Formula; Space group; Functional; Remark; Formation enthalpy [eV atom⁻¹]; experiment
VW3; P4/mmm; WC; doubtful: it includes the strain energy of another functional's geometry; -0.1; -
chromium disilicide; P4/mmm; OFR2; not the ground state; -0.1; CrSi2 (P6222): formation enthalpy -23.1 kcal/mol (298 K)
Ag4CrNi3O8; R-3m; PBE+U; -; -0.9; -
wurtzite magnesium telluride; P63mc; HSE; -; -1.0; formation enthalpy -1.08 eV/atom (wurtzite (B4), 298 K)
Cd2MnS3; Cm; r²SCAN; -; -0.9; -
B2 HfCo; Pm-3m; PET-OMat (a learned potential that was trained on PBE), at its own relaxed structure and not DFT's; -; -0.4; formation enthalpy -0.4923 eV/atom (experimental value quoted from Guo and Kleppa)
Mg5Te4Se; P3m1; r2SCAN+rVV10; -; -1.1; -
Na2Zn3F8; C2/m; r²SCAN; -; -2.7; -